When Ba3SrO4 (Pm-3m) is calculated with r²SCAN, the volume is 20.4 Å³/atom.
When SrAg₂Y (Fm3̄m, cubic) is calculated with TPSS, the volume is 26.0 Å³/atom.
When NbV₂Pt₉ (P4/mmm, tetragonal) is calculated with r²SCAN, the volume is 15.2 Å³/atom.
When Au₂InTe₄ (I4₁/amd, tetragonal) is calculated with r2SCAN+rVV10, the volume is 31.0 Å³/atom.
We ran r²SCAN on RbLiBaCaH₆ (F4̄3m, cubic) and found that its volume is 15.5 Å³/atom.
When BeCdGe₂P₄ (I4̄, tetragonal) is calculated with r²SCAN, the volume is 19.9 Å³/atom.
We ran MS0 on L12 CrPd3 (Pm-3m) (-0.5% uniaxial strain along [001]) and found that its volume is 14.4 Å³/atom.
When C14H12N6S2 (P-1) is calculated with r2SCAN+rVV10, the volume is 10.3 Å³/atom.
We ran SCAN+rVV10 on sodalite-type Sr₄Al₆O₁₂S and found that its volume is 17.2 Å³/atom.
When LuAuGe (P6₃mc, hexagonal) (+2% uniaxial strain along [1-100]) is calculated with PET-OMAD-S (machine-learned potential), the volume is 19.6 Å³/atom. In the lab, unstrained LuAuGe (P63mc) shows a volume of 19.68 Å³/atom (diffraction).
We ran PET-OMat-S (machine-learned potential) on BeCaO₂ (I4̄2d, tetragonal) (+1% biaxial strain in the (001) plane) and found that its volume is 10.5 Å³/atom.
When WAlO4 (P21/c) is calculated with r²SCAN, the volume is 10.1 Å³/atom. Experimentally, WAlO4 (C2/m) has a volume of 9.78 Å³/atom (diffraction).
When Ti2MnRu (P4/mmm) is calculated with r²SCAN, the volume is 14.0 Å³/atom.
When ordered Hg₀.₇₅Zn₀.₂₅S (P4̄3m, cubic) is calculated with r2SCAN+rVV10, the volume is 23.9 Å³/atom.
When LaCuAs (P6̄m2, hexagonal) is calculated with vdW-DF-C09, the volume is 21.3 Å³/atom.
We ran r²SCAN on Tb₂Ni₂Sn (Immm, orthorhombic) and found that its volume is 19.8 Å³/atom.
When CTAS (Ca₃Al₃TaSi₂O₁₄) is calculated with r²SCAN, the volume is 11.9 Å³/atom.
When Ti₂Nb₃CN₄ (P6̄m2, hexagonal) is calculated with PBEsol, the volume is 10.4 Å³/atom.
We ran r²SCAN on TiNbAl₂ (P4/mmm, tetragonal) and found that its volume is 16.3 Å³/atom.
When BeAl2TeSe3 (P1) is calculated with r2SCAN+rVV10, the volume is 23.8 Å³/atom.
We ran rVV10 on NbVMo₂Se₈ (Pmm2, orthorhombic) and found that its volume is 21.6 Å³/atom.
When SrMnN₂ (P2₁/c, monoclinic) is calculated with r²SCAN, the volume is 14.7 Å³/atom.
We ran r²SCAN on Ho₈Cu₈HgPb₇ (Fmm2, orthorhombic) and found that its volume is 21.9 Å³/atom.
When SrRhCuSb₂ (P4/nmm, tetragonal) is calculated with r²SCAN, the volume is 22.3 Å³/atom.